Computed values

r2SCAN run on AgNO3·H2O (space group C2) finished: enthalpy of formation = -0.56 eV/atom
vdW-DF3-opt2 run on zinc-blende CdTe (space group F-43m) finished: enthalpy of formation = -0.37 eV/atom; vs experimental value: formation enthalpy -22.1 kcal/mol, or -0.479 eV/atom (zincblende)
r2SCAN run on trilithium tantalate (Li3TaO4) (space group P4/mmm) finished: enthalpy of formation = -2.48 eV/atom
PBE run on InGaAsSb (space group Pmm2) finished: enthalpy of formation = -0.18 eV/atom
PBEsol run on potassium calcium magnesium fluoride (K2CaMgF6) (space group Fm-3m) finished: enthalpy of formation = -3.39 eV/atom
r2SCAN+rVV10 run on lithium europium antimonide (LiEuSb) (space group P63/mmc) finished: enthalpy of formation = -1.10 eV/atom
r2SCAN run on intermetallic Na4LiAgBi2 (space group P-6m2) finished: enthalpy of formation = -0.45 eV/atom
PET-OMat-S (machine-learned potential) run on mercury tin nitride (HgSnN2) (space group P3m1) finished: enthalpy of formation = 0.67 eV/atom
AM05 run on Mo2CGe (space group P63/mmc) finished: enthalpy of formation = -0.17 eV/atom
r2SCAN run on MgCd(SCN)4 (space group Pc) finished: enthalpy of formation = -0.08 eV/atom
r2SCAN run on Sc3CoNi2Sb3 (space group I-4m2) finished: enthalpy of formation = -0.87 eV/atom
MACE-MPA-0 (machine-learned potential) run on B2 TiRu finished: enthalpy of formation = -0.77 eV/atom; vs experimental value: formation enthalpy -154 kJ/mol (by calorimetry)
r2SCAN+rVV10 run on thorium nitride iodide (ThNI) (space group R-3m) finished: enthalpy of formation = -1.96 eV/atom
SevenNet-l3i5 (machine-learned potential) run on ordered Sn0.0625Si0.25Ge0.6875 (space group Pm) finished: enthalpy of formation = 0.04 eV/atom
r2SCAN+rVV10 run on diindium triselenide (In2Se3) (space group P-3m1) finished: enthalpy of formation = -0.65 eV/atom; vs experimental value: In2Se3 (phase not stated): formation enthalpy -82 kcal/mol (298 K)
r2SCAN run on NaLi2BO3 (space group Imm2) finished: enthalpy of formation = -2.31 eV/atom
r2SCAN run on calcium platinum aluminum phosphide (Ca2Pt7AlP3) (space group I-4m2) finished: enthalpy of formation = -1.01 eV/atom
r2SCAN+rVV10 run on PdGeS3 (space group C2/m) finished: enthalpy of formation = -0.43 eV/atom
LDA run on Al3P2N (space group P3m1) finished: enthalpy of formation = -0.67 eV/atom
r2SCAN+rVV10 run on Cs3Pt2Ge2Br (space group Pmmn) finished: enthalpy of formation = -0.81 eV/atom
r2SCAN run on rubidium auride (RbAu) (space group P-4m2) finished: enthalpy of formation = -0.28 eV/atom
PBE+D4 run on CdZn2SSe2 (space group I-4m2) finished: enthalpy of formation = -0.71 eV/atom
r2SCAN+rVV10 run on sodium titanium selenide (Na2TiSe3) (space group C2/m) finished: enthalpy of formation = -1.35 eV/atom
r2SCAN run on CaNiSn (space group P4/nmm) finished: enthalpy of formation = -0.49 eV/atom
r2SCAN run on Ti2IrAu (space group Fm-3m) finished: enthalpy of formation = -0.54 eV/atom
r2SCAN+rVV10 run on potassium samarium sulfide (KSmS2) (space group R-3m) finished: enthalpy of formation = -2.18 eV/atom
r2SCAN run on W4ReAlC6 (space group R-3m), no spin finished: enthalpy of formation = -0.03 eV/atom
r2SCAN run on lithium copper molybdenum oxide (Li3CuMo2O8) (space group R-3m) finished: enthalpy of formation = -2.06 eV/atom
r2SCAN run on intermetallic TcAl (space group P4/mmm) finished: enthalpy of formation = -0.29 eV/atom
MACE-MPA-0 (machine-learned potential) run on zirconium tantalum silicide (ZrTaSi) (space group Ima2) finished: enthalpy of formation = -0.63 eV/atom
PBE run on tantalum niobium titanium silicide (TaNbTi6Si8) (space group Fmmm) finished: enthalpy of formation = -0.47 eV/atom
rev-vdW-DF2 run on CaTiBr6 (space group R3) finished: enthalpy of formation = -1.51 eV/atom